First-principles data

compound	symmetry	method	remark	result	observed
simple cubic BaBiO3	-	r2SCAN	has imaginary modes; may be too low, without LO-TO splitting	highest phonon frequency 533 cm-1	-
B8La2O15	P2/c	r2SCAN	-	highest phonon frequency 1345 cm-1; highest longitudinal phonon frequency at gamma 1344 cm-1; mean phonon frequency 632 cm-1; Debye temperature of the mean phonon frequency 1213 K; widest phonon gap 0 cm-1; zero point energy 117.6 meV/atom	-
BaErCuS3 (barium erbium copper sulfide)	Cmcm	r2SCAN	-	highest phonon frequency 324 cm-1; mean phonon frequency 169 cm-1; Debye temperature of the mean phonon frequency 325 K; widest phonon gap 39 cm-1; zero point energy 31.5 meV/atom; isochoric specific heat at 298 K 0.301 J/(g K)	-
BaAg2Se2 (barium silver selenide)	Pnma	r2SCAN+rVV10	-	highest phonon frequency 191 cm-1; mean phonon frequency 99 cm-1; Debye temperature of the mean phonon frequency 190 K; widest phonon gap 0 cm-1; zero point energy 18.4 meV/atom; isochoric specific heat at 298 K 0.238 J/(g K)	-
CdZn3Se4	Amm2	r2SCAN+rVV10	-	highest phonon frequency 244 cm-1; highest longitudinal phonon frequency at gamma 244 cm-1; mean phonon frequency 147 cm-1; Debye temperature of the mean phonon frequency 281 K; widest phonon gap 0 cm-1; zero point energy 27.3 meV/atom	-
MnSnTe2 (manganese tin telluride)	R-3m	r2SCAN+rVV10	may be too low, without LO-TO splitting	highest phonon frequency 164 cm-1	-
CaNiAl9 intermetallic	P63/mmc	r2SCAN	-	highest phonon frequency 366 cm-1; mean phonon frequency 227 cm-1; Debye temperature of the mean phonon frequency 435 K; widest phonon gap 0 cm-1; zero point energy 42.2 meV/atom; isochoric specific heat at 298 K 0.721 J/(g K)	-
Ni2PdF6 (nickel palladium fluoride)	P-31m	r2SCAN+U	-	highest phonon frequency 508 cm-1; highest longitudinal phonon frequency at gamma 508 cm-1; mean phonon frequency 277 cm-1; Debye temperature of the mean phonon frequency 531 K; widest phonon gap 0 cm-1; zero point energy 51.5 meV/atom	-
NaErGeO4	Pnma	r2SCAN	-	highest phonon frequency 861 cm-1; highest longitudinal phonon frequency at gamma 861 cm-1; mean phonon frequency 348 cm-1; Debye temperature of the mean phonon frequency 667 K; widest phonon gap 100 cm-1; zero point energy 64.7 meV/atom	-
ilmenite-type ZnTiO3	R-3	r2SCAN	-	highest phonon frequency 765 cm-1; highest longitudinal phonon frequency at gamma 765 cm-1; mean phonon frequency 361 cm-1; Debye temperature of the mean phonon frequency 693 K; widest phonon gap 0 cm-1; zero point energy 67.2 meV/atom	-
AuI2K5O2	Pbam	r2SCAN+rVV10	-	highest phonon frequency 562 cm-1; highest longitudinal phonon frequency at gamma 560 cm-1; mean phonon frequency 149 cm-1; Debye temperature of the mean phonon frequency 286 K; widest phonon gap 211 cm-1; zero point energy 27.8 meV/atom	-
FrOs2O6 (francium osmium oxide)	Fd-3m	r2SCAN	may be too low, without LO-TO splitting	highest phonon frequency 742 cm-1	-
Cu2ZnF8 (copper zinc fluoride)	P21/c	r2SCAN	-	highest phonon frequency 698 cm-1; mean phonon frequency 297 cm-1; Debye temperature of the mean phonon frequency 571 K; widest phonon gap 128 cm-1; zero point energy 55.3 meV/atom; isochoric specific heat at 298 K 0.651 J/(g K)	-
Ca2MnO6Sb	P-1	r2SCAN+U	-	highest phonon frequency 742 cm-1; highest longitudinal phonon frequency at gamma 735 cm-1; mean phonon frequency 348 cm-1; Debye temperature of the mean phonon frequency 667 K; widest phonon gap 16 cm-1; zero point energy 64.7 meV/atom	-
BiNiTaO6 (bismuth nickel tantalum oxide)	P42nm	r2SCAN+U	-	highest phonon frequency 796 cm-1; mean phonon frequency 347 cm-1; Debye temperature of the mean phonon frequency 666 K; widest phonon gap 66 cm-1; zero point energy 64.5 meV/atom; isochoric specific heat at 298 K 0.319 J/(g K)	-
ullmannite-type PdSbTe	-	r2SCAN	-	highest phonon frequency 171 cm-1; mean phonon frequency 120 cm-1; Debye temperature of the mean phonon frequency 230 K; widest phonon gap 0 cm-1; zero point energy 22.3 meV/atom; isochoric specific heat at 298 K 0.204 J/(g K)	-
Mn2In2O7 (manganese indium oxide)	Fd-3m	r2SCAN+U	-	highest phonon frequency 783 cm-1; mean phonon frequency 378 cm-1; Debye temperature of the mean phonon frequency 726 K; widest phonon gap 16 cm-1; zero point energy 70.4 meV/atom; isochoric specific heat at 298 K 0.452 J/(g K)	-
cubic ClNaO3	-	r2SCAN	-	highest phonon frequency 1037 cm-1; highest longitudinal phonon frequency at gamma 1037 cm-1; mean phonon frequency 384 cm-1; Debye temperature of the mean phonon frequency 737 K; widest phonon gap 313 cm-1; zero point energy 71.5 meV/atom	Debye temperature 234 K
Y5Ni2Bi intermetallic	I4/mcm	r2SCAN	-	highest phonon frequency 170 cm-1; mean phonon frequency 109 cm-1; Debye temperature of the mean phonon frequency 209 K; widest phonon gap 0 cm-1; zero point energy 20.3 meV/atom; isochoric specific heat at 298 K 0.252 J/(g K)	-
Cu2S2SiTe2Zn	C2	r2SCAN	-	highest phonon frequency 476 cm-1; highest longitudinal phonon frequency at gamma 476 cm-1; mean phonon frequency 186 cm-1; Debye temperature of the mean phonon frequency 357 K; widest phonon gap 68 cm-1; zero point energy 34.6 meV/atom	-
As2O7Zr	C2/c	r2SCAN	-	highest phonon frequency 1020 cm-1; mean phonon frequency 413 cm-1; Debye temperature of the mean phonon frequency 793 K; widest phonon gap 161 cm-1; zero point energy 76.8 meV/atom; isochoric specific heat at 298 K 0.505 J/(g K)	-
La2Pt2O7	Fd-3m	r2SCAN	-	highest phonon frequency 621 cm-1; highest longitudinal phonon frequency at gamma 614 cm-1; mean phonon frequency 338 cm-1; Debye temperature of the mean phonon frequency 648 K; widest phonon gap 55 cm-1; zero point energy 62.8 meV/atom	-
La3ZrSb5 (lanthanum zirconium antimonide)	P63/mcm	r2SCAN+rVV10	-	highest phonon frequency 224 cm-1; mean phonon frequency 111 cm-1; Debye temperature of the mean phonon frequency 213 K; widest phonon gap 0 cm-1; zero point energy 20.6 meV/atom; isochoric specific heat at 298 K 0.196 J/(g K)	Debye temperature 233 K (calorimetric, relaxation calorimetry)
YGe3	Cmcm	r2SCAN	-	highest phonon frequency 253 cm-1; mean phonon frequency 143 cm-1; Debye temperature of the mean phonon frequency 274 K; widest phonon gap 0 cm-1; zero point energy 26.6 meV/atom; isochoric specific heat at 298 K 0.311 J/(g K)	-